Simulation summary

According to r²SCAN+rVV10, hexagonal SrSb (P-62m) has a vibrational entropy (50 K) of 15.0 J/(mol K), a vibrational entropy (100 K) of 39.0 J/(mol K), a vibrational entropy (200 K) of 70.2 J/(mol K), a vibrational entropy (298 K) of 89.6 J/(mol K), a vibrational entropy (600 K) of 124.0 J/(mol K) and a vibrational entropy (1000 K) of 149.4 J/(mol K).
At the r²SCAN level, tetragonal PbAu2Mg3 (P4/mmm) shows an energy above hull of 29 meV/atom, a cohesive energy of 2.90 eV/atom, a states at Fermi level of 0.31 per eV per atom, an unenhanced Sommerfeld coefficient of 4.38 mJ/(mol K²), a density of 9.22 g/cm³ and a formation energy with spin-orbit coupling of -0.442 eV/atom.
According to PBEsol+DMFT, trigonal Al3Cu2Rh (P-3m1) has an electronic heat capacity coefficient γ of 2.994 mJ/(mol K²).
At the r²SCAN+rVV10 level, (HfO2)0.79(TiO2)0.12(ZrO2)0.09 glass (remark: a learned potential made the glass) shows a vibrational entropy at 300 K of 2.38 k_B per atom and a zero-point energy of 68.3 meV/atom.
At the r²SCAN level, RaPbSi2O6 (Cmcm) shows an isochoric heat capacity (50 K) of 51 J/(mol K), an isochoric heat capacity (100 K) of 91 J/(mol K), an isochoric heat capacity (200 K) of 145 J/(mol K), an isochoric heat capacity (298 K) of 177 J/(mol K), an isochoric heat capacity (600 K) of 222 J/(mol K) and an isochoric heat capacity (1000 K) of 238 J/(mol K).
At the r²SCAN level, TiAl2 (I41/amd) shows an energy above hull of 0.0 meV/atom, a cohesive energy of 4.43 eV/atom, a states at Fermi level of 0.33 per eV per atom, an unenhanced Sommerfeld coefficient of 2.31 mJ/(mol K²) and a density of 3.59 g/cm³. As measured, it has a density of 3.512 g/cm³ (X-ray density).
According to r²SCAN, tetragonal SnAgZr2 (P4/mmm) has an energy above hull of 126 meV/atom, a cohesive energy of 4.69 eV/atom, a states at Fermi level of 0.85 per eV per atom, an unenhanced Sommerfeld coefficient of 8.04 mJ/(mol K²), a density of 8.10 g/cm³ and a formation energy with spin-orbit coupling of -0.318 eV/atom.
At the r²SCAN level, tetragonal Rh2DyB2C (I4/mmm) shows an energy above hull of 0.0 meV/atom, a states at Fermi level of 0.33 per eV per atom, an unenhanced Sommerfeld coefficient of 4.68 mJ/(mol K²) and a density of 9.12 g/cm³.
According to r²SCAN, harmonic, hexagonal SrF2 (P-62m) has a ratio of the lowest phonon gap's upper edge to its lower (1 if there is no gap) by r2SCAN of 1, a zero-point energy by r2SCAN of 39.5 meV per atom and a vibrational entropy at 298 K by r2SCAN of 84.6 J/(mol K). When SrF2 (Fm-3m) is measured, the standard entropy is 82.1 J/(mol K) (298 K).
According to r²SCAN, La2Mg3Ni2Ga (Cm) has an energy above hull of 10 meV/atom, a cohesive energy of 3.47 eV/atom, a states at Fermi level of 0.41 per eV per atom, an unenhanced Sommerfeld coefficient of 7.76 mJ/(mol K²) and a density of 5.28 g/cm³.
According to PBEsol+DMFT, tetragonal AgNiTi2 (P4/mmm) (on the lattice of Sc2NiAg) has an electronic heat capacity coefficient γ of 28.168 mJ/(mol K²).
At the r²SCAN+U level, triclinic SnFeF6 (P-1) shows a vibrational entropy (50 K) of 19.2 J/(mol K), a vibrational entropy (100 K) of 61.6 J/(mol K), a vibrational entropy (200 K) of 141.6 J/(mol K), a vibrational entropy (298 K) of 204.0 J/(mol K), a vibrational entropy (600 K) of 330.4 J/(mol K) and a vibrational entropy (1000 K) of 428.8 J/(mol K).
According to r²SCAN, rhombohedral IrFe3Zr2 (R-3m) has an energy above hull of 0.0 meV/atom, a cohesive energy of 5.85 eV/atom, a states at Fermi level of 0.68 per eV per atom, an unenhanced Sommerfeld coefficient of 9.66 mJ/(mol K²), a density of 9.67 g/cm³ and a formation energy with spin-orbit coupling of -0.436 eV/atom.
At the PBEsol+DMFT level, tetragonal Cu2Ag2Co (I4/mmm) shows an electronic heat capacity coefficient γ of 70.50 mJ/(mol K²).
According to r²SCAN, quasi-harmonic to first order, at constant pressure, with the electrons' part, if any, fluorite-type CoSi2 (Fm-3m) has a heat capacity at constant pressure at 300 K by r2SCAN of 64.8 J/(mol K). In experiments on it, the heat capacity is 15.62 cal/(mol K) (293 K).
At the r²SCAN level, tetragonal Pd12TiHf3 (P4/mmm) shows an energy above hull of 12 meV/atom, a cohesive energy of 5.37 eV/atom, a states at Fermi level of 0.15 per eV per atom, an unenhanced Sommerfeld coefficient of 5.6 mJ/(mol K²), a density of 12.43 g/cm³ and a formation energy with spin-orbit coupling of -0.813 eV/atom.
According to PBEsol+DMFT, Ti4N3O (Cmmm) has an electronic heat capacity coefficient γ of 9.104 mJ/(mol K²).
According to PBEsol+DMFT, tetragonal Pt4MoW (P4/mmm) has an electronic heat capacity coefficient γ of 10.134 mJ/(mol K²).
At the r²SCAN level, Ba2AuP (Fm-3m) shows a lowest optical phonon at the zone centre (negative if imaginary) of 63.96 cm⁻¹, a mean linear thermal expansion coefficient at 300 K of 17.26 10⁻⁶/K, a mean Grüneisen parameter at 300 K of 1.617, a heat capacity at constant pressure at 300 K of 100.28 J/(mol K) and an entropy at 298.15 K of 198.08 J/(mol K).
At the r²SCAN+rVV10 level, Ge48Sb14Te38 glass (at.%) (remark: a learned potential made the glass) shows a vibrational entropy at 300 K of 5.28 k_B per atom and a zero-point energy of 22.7 meV/atom.
According to r²SCAN, orthorhombic PtNi3Zr4 (Pmm2) has an energy above hull of 14 meV/atom, a cohesive energy of 5.93 eV/atom, a states at Fermi level of 0.48 per eV per atom, an unenhanced Sommerfeld coefficient of 9.04 mJ/(mol K²), a density of 8.84 g/cm³ and a formation energy with spin-orbit coupling of -0.630 eV/atom.
According to r²SCAN+rVV10, monoclinic Bi2InMg2 (P21/m) has an energy above hull of 55 meV/atom, a cohesive energy of 2.44 eV/atom, a states at Fermi level of 0.27 per eV per atom, an unenhanced Sommerfeld coefficient of 3.25 mJ/(mol K²), a density of 6.98 g/cm³ and a formation energy with spin-orbit coupling of -0.151 eV/atom.
At the PET-OMAD-S (machine-learned potential) level, tetragonal Cd2TeSe (P-4m2) shows a mean linear thermal expansion coefficient at 300 K of 5.082 10⁻⁶/K, a mean Grüneisen parameter at 300 K of 0.531, a heat capacity at constant pressure at 300 K of 97.16 J/(mol K) and an entropy at 298.15 K of 182.76 J/(mol K).
According to r²SCAN, tetragonal InAu2 (I4/mmm) has an entropy at 298.15 K of 157.62 J/(mol K).
At the r²SCAN level, Co4Ga3Al (P4/mmm) shows an energy above hull of 0.0 meV/atom, a cohesive energy of 4.15 eV/atom, a states at Fermi level of 0.30 per eV per atom, an unenhanced Sommerfeld coefficient of 5.60 mJ/(mol K²) and a density of 8.48 g/cm³.
At the PBEsol+DMFT level, trigonal Ti3VC2Sn2 (P3m1) shows an electronic heat capacity coefficient γ of 14.288 mJ/(mol K²).
According to r²SCAN, rhombohedral Sn4Ni3 (R-3m) has a vibrational entropy (50 K) of 27.3 J/(mol K), a vibrational entropy (100 K) of 90.3 J/(mol K), a vibrational entropy (200 K) of 189.7 J/(mol K), a vibrational entropy (298 K) of 254.8 J/(mol K), a vibrational entropy (600 K) of 373.8 J/(mol K) and a vibrational entropy (1000 K) of 462.0 J/(mol K). When Sn4Ni3 (δ, C2/m) is measured, the standard entropy is 257.9 J/(mol K) (298 K).
According to PBEsol+DMFT, Ca2Mo2NO5 (P4/mmm) has an electronic heat capacity coefficient γ of 7.76 mJ/(mol K²).
At the PBEsol+DMFT level, orthorhombic Al4NiPtAgCo (Pmmm) (1 + 1 superlattice) shows an electronic heat capacity coefficient γ of 12.128 mJ/(mol K²).
According to r²SCAN, hexagonal AlCr3C2 (P63/mmc) has a vibrational entropy (50 K) of 3.0 J/(mol K), a vibrational entropy (100 K) of 19.8 J/(mol K), a vibrational entropy (200 K) of 66.6 J/(mol K), a vibrational entropy (298 K) of 107.4 J/(mol K), a vibrational entropy (600 K) of 197.4 J/(mol K) and a vibrational entropy (1000 K) of 270.0 J/(mol K).
At the r²SCAN level, monoclinic Ga11PdSr (C2/m) shows an energy above hull of 132 meV/atom, a cohesive energy of 3.02 eV/atom, a states at Fermi level of 0.30 per eV per atom, an unenhanced Sommerfeld coefficient of 9.1 mJ/(mol K²) and a density of 6.54 g/cm³.
At the r²SCAN level, β′-MoO3 shows a vibrational entropy (50 K) of 4.8 J/(mol K), a vibrational entropy (100 K) of 18.0 J/(mol K), a vibrational entropy (200 K) of 48.4 J/(mol K), a vibrational entropy (298 K) of 74.4 J/(mol K), a vibrational entropy (600 K) of 132.0 J/(mol K) and a vibrational entropy (1000 K) of 179.6 J/(mol K). As measured, MoO3 (Pnma) has a standard entropy of 77.72 J/(mol K) (298.15 K, evaluated compilation).